First-principles data

PtAgCuAl in Pmmm by PET-OMat-S (machine-learned potential) → formation enthalpy -0.4 eV atom⁻¹
ZnGa4As4S in R3m by r2SCAN meta-GGA → stiffness coefficient c11 142 GPa, stiffness coefficient c12 42.4 GPa, stiffness coefficient c13 33.7 GPa, stiffness coefficient c33 150 GPa, stiffness coefficient c44 39.3 GPa, stiffness coefficient c14 -12.5 GPa
NdY3S6 in P21/m by r2SCAN meta-GGA → vib. free energy (50 K) 36 meV per atom, vib. free energy (100 K) 33 meV per atom, vib. free energy (200 K) 16 meV per atom, vib. free energy (298 K) -10 meV per atom, vib. free energy (600 K) -134 meV per atom, vib. free energy (1000 K) -356 meV per atom
Sr₂YAgCu₂O₇ in Ima2 by r2SCAN+U → total magnetic moment per atom 0.0 μ_B/atom
I-43d Bi4Si3O12(110) on Pca21 ZrO2(110) by r2SCAN+rVV10 with HSE06 band edges → valence band step from the substrate to the film 1.45 eV
NaCuO2 in C2/m by r2SCAN meta-GGA → mean LO phonon frequency ω_LO 55 meV
RhIr2Al3 in P4/mmm by r2SCAN meta-GGA → spectral reflectance R(λ) at 450 nm 39 %, spectral reflectance R(λ) at 550 nm 43 %, spectral reflectance R(λ) at 633 nm 47 %, spectral reflectance R(λ) at 650 nm 48 %
NdFeO3 in Pnma by r2SCAN+U → V/N 12 Å3/atom; vs measured: volume = 11.82 Å³/atom (293 K, diffraction)
crystalline V3Cu on amorphous HfO2 with 4.5 O/nm² between them by r2SCAN meta-GGA (remark: a learned potential made the glass) → work function Φ of the detached electrode 4.729 eV, unrelaxed work of separation 3.099 J m⁻²
AuAlSe₂ in P4₂/m by r2SCAN+rVV10 → V/N 27 Å3/atom
B2Al5As4Sb3 in R3m by MACE-MPA-0 (machine-learned potential) → lowest zone-center optical phonon frequency (negative if imaginary) 30.45 cm⁻¹
Au₃VSe₄ in P4̄3m by r2SCAN meta-GGA → lowest zone-center optical phonon frequency (negative if imaginary) 25.34 cm⁻¹
ordered Zn₂PCl₀.₅I₀.₅ in R3̄m by vdW-DF3-opt2 → density of states within about 0.2 eV of the Fermi energy 0.191 states/eV per atom
CsCeAgS3 in Cmcm by r2SCAN+rVV10 → NN Ag–S separation 2.48 angstrom, NN Ce–S separation 2.76 angstrom, NN Cs–S separation 3.48 angstrom
Na₂CeInS₄ in P2/m by r2SCAN meta-GGA → total magnetic moment per atom 0.1 μ_B/atom
Cu₃Al(100) grown on BP(110) by r2SCAN+rVV10 → shortest interatomic distance across the interface 2.10 angstrom, interface dipole potential -0.492 eV
Sr₂CrMoO₆ in C2/m, (111) face, terminated by 2 O, with O beneath, from the bulk band edges by r2SCAN+U → surface ionisation energy 4.5 eV
Lu₃Au₃Sb₄ in I4̄3d, temperature: 600, bands: hse06, doping: 19 by Boltzmann transport at a constant relaxation time (r2SCAN's bands fitted to HSE06's, without spin-orbit coupling) → Seebeck coefficient at 600 K and a hole concentration of 10¹⁹ cm⁻³ in the constant relaxation time approximation 523 uV/K, conductivity effective mass m*_c for 10¹⁹ cm⁻³ p-type doping at 600 K 0.88 m_e, Fermi surface complexity factor at a hole concentration of 10¹⁹ cm⁻³ and 600 K 6.0, p-type PF_max (600 K, τ = 10 fs) 54.5 μW/(cm K²), best-axis power factor S²σ at optimal hole doping at 600 K for a relaxation time of 10 fs 54.5 μW/(cm K²), p-type power factor anisotropy at 600 K (best-axis peak over worst-axis value at the same doping) 1.0
Rb₂SrSnO₄ in I4̄ by r2SCAN meta-GGA → V/N 22 Å3/atom
Ga₂GeTe in I4̄2d, (101) face, terminated by a half-occupied layer of Te, with Ga beneath, from the bulk band edges by r2SCAN+rVV10 → surface ionisation energy 5.1 eV
Mg₂MnHf₃Ir₆ in Immm by DFT (PBEsol) → longitudinal acoustic velocity (polycrystalline average) 4.540 km/s, transverse elastic wave velocity in the polycrystal 2.335 km/s, Debye temperature from elastic constants 311.0 K
K3Tl(SeO4)2 in P-3m1 by r2SCAN meta-GGA → formation energy relative to the convex hull 35 meV per atom, cohesive energy 3.67 eV atom⁻¹, ρ 3.94 g/cm3, formation energy with SOC -1.340 eV atom⁻¹
MgNiAl4O8 in R3m by r2SCAN+U and HSE06 → ε_inf 3.12, lattice contribution to the static dielectric constant 5.29, RI 1.77, linear birefringence 0.030, R (below E_g) 0.077, electronic polarizability 13.0 Å³ per formula unit
La2YScO6 in R3 by r2SCAN+D3(BJ) (remark: doubtful) → m_e* 1.73 m_e